formula & space group & system & measured & theory & result \\
\hline
RhRu & P-3m1, No. 164 & - & - & PET-OMAD-S (machine-learned potential) & S_298.15 56.88 J/(mol K) \\
hexagonal MoP & - & P = 2 GPa & - & PET-OMAD-S (machine-learned potential) & S_298.15 41.36 J/(mol K) \\
dolomite (CaMgC$_2$O$_6$) & - & temperature: 300 & volume 10.65 Å³/atom (diffraction), standard entropy 155.2 J/(mol K) (298.15 K, evaluated compilation) & PET-OMAD, anharmonic (SCPH), at 300 K, on a structure that the potential relaxed and DFT didn't & MLIP-based SCPH volume V at T = 300 K 10.76 Å³ per atom; SCPH vibrational entropy S$_{vib}$ at 300 K (MLIP) 158 J/(mol K) \\
RbHClF & Pmn2$_1$, No. 31 & - & - & PBEsol, harmonic & PBEsol first phonon gap edge ratio (upper/lower, 1 if gapless) 2.21; ZPE (PBEsol) 82.7 meV per atom; S$_{vib}$ (298 K, PBEsol) 145.2 J/(mol K) \\
YBO$_3$ & C2/c, No. 15 & - & - & a learned potential, harmonic, at constant volume, on a structure that the potential relaxed and DFT didn't & lattice specific heat C$_v$ at 298 K (harmonic phonons, ML potential) 76.5 J/(mol K) \\
LiOH & I4$_1$/acd, No. 142 & - & LiOH (P4/nmm): standard entropy 10.23 cal/(mol K) (298.16 K, low-temperature calorimetry) & r2SCAN, harmonic & band-edge frequency ratio f$_{upper}$/f$_{lower}$ of the first phononic bandgap calculated with r2SCAN (1 if no gap exists) 3.82; zero-point energy (r2SCAN) 151.0 meV per atom; r2SCAN vibrational entropy at 298 K 36.6 J/(mol K) \\
chalcopyrite GaLiTe$_2$ & - & - & linear thermal expansion coefficient 9.8 10⁻⁶/K (chalcopyrite, 303 to 563 K, variable-temperature powder XRD) & GGA-PBEsol & min. optical phonon freq. at Γ (imag. as negative) 41.82 cm^-1; average linear CTE at 300 K 9.335 10⁻⁶/K; thermodynamic Grüneisen parameter γ$_{th}$ at 300 K 0.628; C$_P$(T = 300 K) 93.48 J/(mol K); S_298.15 154.04 J/(mol K) \\
rock-salt TaC & - & P = 2 GPa & TaC (Fm-3m) at ambient pressure: heat capacity 8.76 cal/(mol K) (298.15 K, low-temperature calorimetry), standard entropy 42.37 J/(mol K) (298 K); TaC (fcc, Fm-3m) at ambient pressure: linear thermal expansion coefficient 6.29 10⁻⁶/K & GGA-PBEsol & average linear CTE at 300 K 5.127 10⁻⁶/K; thermodynamic Grüneisen parameter γ$_{th}$ at 300 K 1.948; C$_P$(T = 300 K) 37.10 J/(mol K); S_298.15 41.04 J/(mol K) \\
rock-salt NbC & - & - & linear thermal expansion coefficient 6.5 10⁻⁶/K (face-centred cubic, 293 to 1273 K), heat capacity 8.92 cal/(mol K) (298 K), standard entropy 35.4 J/(mol K) (298 K) & GGA-PBEsol & average linear CTE at 300 K 5.386 10⁻⁶/K; thermodynamic Grüneisen parameter γ$_{th}$ at 300 K 1.861; C$_P$(T = 300 K) 37.34 J/(mol K); S_298.15 34.12 J/(mol K) \\
TiBeB & Imma & - & - & PBEsol, harmonic, at constant volume & isochoric heat capacity at T = 298 K from harmonic lattice dynamics (DFT-PBEsol) 49.2 J/(mol K) \\
indium gallium aluminum antimonide In2GaAlSb4 & P-42m & - & - & PET-OMAD-S (machine-learned potential) & min. optical phonon freq. at Γ (imag. as negative) 41.67 cm^-1; average linear CTE at 300 K 0.179 10⁻⁶/K; thermodynamic Grüneisen parameter γ$_{th}$ at 300 K 0.019; C$_P$(T = 300 K) 190.32 J/(mol K); S_298.15 324.72 J/(mol K) \\
Pb$_2$CaRaF$_8$ & I-4m2, No. 119 & - & - & PBEsol, harmonic & S$_{vib}$ (298 K, PBEsol) 410 J/(mol K); isochoric heat capacity at T = 298 K from harmonic lattice dynamics (DFT-PBEsol) 280 J/(mol K) \\